Simulation summary

Compound & Symmetry & System & measured & Functional & Remark & Result \\
\hline
C6H5ClN4 & P21/c & - & - & r2SCAN+rVV10 & - & nearest-neighbour bond length d(C–H) 1.08 Å; nearest-neighbour bond length d(C–N) 1.33 Å; nearest-neighbour bond length d(C–Cl) 1.69 Å \\
Zn$_{4}$YCa$_{3}$ & Amm2, orthorhombic & - & - & r²SCAN & - & magnetic moment 0.00 Bohr magnetons per atom \\
GaPd$_{2}$Ca$_{2}$ & Immm, orthorhombic & - & - & r²SCAN & - & imaginary part of the interband dielectric function at 3 eV 5.8; imaginary part of the interband dielectric function at 5 eV 4.8 \\
Pu$_{2}$AcK$_{3}$Te$_{6}$ & C2/m, monoclinic & - & - & r2SCAN+rVV10 & - & Pu 5f orbital occupancy per atom 5.3; occupied Pu 5f band center relative to the valence band maximum -0.70 eV; Te 5s orbital occupancy per atom 1.7; occupied Te 5s band center relative to the valence band maximum -10.12 eV; Te 5p orbital occupancy per atom 4.7; occupied Te 5p band center relative to the valence band maximum -1.72 eV \\
RhIrCa$_{2}$N$_{2}$ & Pmmm, orthorhombic & on the lattice of Sr2IrRhN2 & - & HSE06 & - & lowest q = 0 optical phonon frequency ν$_{opt}$ (minus sign if imaginary) 55.51 cm⁻¹ \\
Ga$_{4}$NiMgO$_{8}$ & R3m, rhombohedral & - & - & r2SCAN+U & - & volume per atom 10.2 Å3/atom \\
NbNiSi3 & Cmmm & - & - & LDA & - & calculated bandgap 0.00 eV \\
Ga$_{2}$Ag$_{3}$La$_{3}$ & Cmcm, orthorhombic & - & - & r²SCAN & - & density of states at the Fermi energy 0.99 per eV per atom \\
IrPtBr$_{7}$ & P-1, triclinic & - & - & r2SCAN+rVV10 & - & calculated min. direct gap 1.18 eV \\
δ′-SrSiO$_{3}$ & - & Cl substitutional on O ($\mathrm{Cl_{O}}$), site 4e at 0.4 0.63 0.55, in the growth that favours it most & - & r2SCAN with HSE06 band edges & - & defect formation energy ΔH$_{D}$,q (q = +1, E$_{F}$ = E$_{V}$) -1.46 eV; defect formation energy ΔH$_{D}$,q (q = -1, E$_{F}$ = E$_{V}$) 9.13 eV \\
GaZnLa & Ima2, orthorhombic & - & - & MACE-MPA-0 (machine-learned potential) & - & bulk elastic modulus 52 GPa \\
Mn$_{5}$Nb$_{4}$Sc & P4/mmm, tetragonal & - & - & r²SCAN & - & mean imaginary dielectric constant ε₂ due to interband transitions at wavelengths of 800 to 2500 nm 40 \\
CO$_{2}$ & P4$_{2}$/mnm, tetragonal & - & CO2 (alpha-CO2 (cubic), Pa-3): highest zone-centre phonon 2344 cm⁻¹ (film, 65 K, infrared transmission spectroscopy) & rVV10 & without LO-TO splitting & top zone-centre optical mode 2274 cm⁻¹ \\
VAgBaS$_{4}$ & P2$_{1}$/m, monoclinic & - & - & r2SCAN+rVV10 & - & b-axis electron effective mass 1.7 m_e; electron effective mass at 17° from the a axis 1.8 m_e; electron m* at 17° relative to the a–b plane normal 2.2 m_e \\
ZnTe$_{6}$O$_{13}$ & R-3, rhombohedral & - & - & r²SCAN & - & nearest-neighbour bond length d(Te–O) 1.86 Å; nearest-neighbour bond length d(Zn–O) 2.07 Å \\
AlGdO$_{2}$ & P2$_{1}$/c, monoclinic & - & - & r²SCAN & - & ρ$_{calc}$ 7.08 g cm⁻³; decomposition energy ΔE$_{d}$ (compound minus competing phases) 85 meV atom⁻¹; atomization energy per atom 6.34 eV per atom; electronic density of states at the Fermi level N(E$_{F}$) 0.04 per eV per atom \\
AgCuSc$_{2}$O$_{4}$ & C2/m, monoclinic & - & - & PBEsol & - & electron band mass 0.66 m_e \\
C16H10Cl4O6Zn & P-1 & - & - & r2SCAN+rVV10 & - & elastic modulus c$_{44}$ 7.1 GPa; elastic modulus c$_{55}$ 8.0 GPa; elastic modulus c$_{66}$ 6.1 GPa; elastic modulus c$_{14}$ -1.5 GPa; elastic modulus c$_{15}$ -3.1 GPa; elastic modulus c$_{16}$ -0.6 GPa \\
PtSrSb & P6$_{3}$/mmc, hexagonal & - & - & r²SCAN & - & ρ$_{calc}$ 8.221 g cm⁻³; average nearest-neighbor distance 2.898 Å; length of lattice vector a 4.509 Å; c 9.279 Å; average distance from the Pt site to its 3 nearest neighbors 2.603 Å \\
Zn$_{3}$IrNi$_{6}$ & P2$_{1}$/m, monoclinic & - & - & r²SCAN & - & Fermi-level DOS projected onto Ni 3d orbitals (per eV per Ni atom) 0.86; Fermi-level DOS projected onto Ir 5d orbitals (per eV per Ir atom) 1.20; Fermi-level DOS projected onto Zn 3d orbitals (per eV per Zn atom) 0.010 \\
NpCe$_{2}$Li$_{3}$S$_{6}$ & C2/m, monoclinic & - & - & r²SCAN & - & volume per atom 22.3 Å3/atom \\
HfZr4TiSi4 & P4/m & - & - & r²SCAN & - & calculated bandgap 0.00 eV \\
WTi$_{2}$Si$_{2}$ & P4/mbm, tetragonal & - & - & r²SCAN & - & D(E) averaged from about 0.2 eV below to about 0.2 eV above E$_{F}$ 0.370 states/eV per atom \\
Ga$_{2}$AsP(100) [zincblende (110)]/manganese(II) fluoride (110) & - & - & - & r2SCAN+rVV10 & - & ideal work of separation 0.418 J m-2; shortest nearest-neighbor distance across the interface 1.79 Å; potential step due to the interface dipole -0.0659 eV \\
CaLa2Pd3 & P4/mmm & - & - & r²SCAN & - & CIELAB lightness L* 77; CIE a* -2; CIELAB b* (+ yellow, − blue) 6; C* 7 \\
BaZrN2 & P4/nmm & interstitial Zr, in the growth that favours it most & - & r2SCAN with HSE06 band edges & further charges may be stable & defect formation energy ΔH$_{D}$,q (q = +4, E$_{F}$ = E$_{V}$) -3.67 eV; defect formation energy ΔH$_{D}$,q (q = 0, E$_{F}$ = E$_{V}$) 4.45 eV \\
SnI$_{2}$ & C2/m, monoclinic & - & band gap 2.4 eV; SnI2 (layered 2H-PbI2 type (1T) monolayer, P-3m1): band gap 2.9 eV (monolayer, film, scanning tunnelling spectroscopy) & HSE06 & - & calculated min. direct gap 2.39 eV; calculated SOC-corrected band gap 2.01 eV; calculated smallest same-k valence-to-conduction gap with SOC 2.26 eV \\
SbSeCl & P3m1, trigonal & two-dimensional structure, 4 layers & - & PET-MAD-S 1.6+D3(BJ) (machine-learned potential) & - & cleavage energy 0.34 J m-2 \\
RhNi2Al3 & P4/mmm & (110) surface, 12.3 Å film & - & TM & doubtful: it includes the strain energy of another functional's geometry & specific surface energy 2.14 J m-2 \\
GaLa$_{3}$O$_{6}$ & Cmc2$_{1}$, orthorhombic & at 300 K & - & r²SCAN & - & cubic anharmonicity of the forces at classical thermal amplitudes as a percentage of the harmonic term 17; percent of heat-carrying phonon scattering due to four-phonon processes 6; percent of lattice heat conduction due to interband phonon tunneling 11 \\
amorphous Hf82Ta11Y7 oxide & - & - & - & r2SCAN+rVV10 & a learned potential made the glass & volumetric mass density 8.908 g cm⁻³; Young's modulus E 140 GPa; average cation coordination 6.35; average bond length d$_{avg}$ 2.109 Å; E$_{form}$ -3.65 eV per atom \\
Mo$_{3}$W & P2/m, monoclinic & -0.75% uniaxial strain along [001] & - & EAM (force field) & - & volume per atom 15.7 Å3/atom \\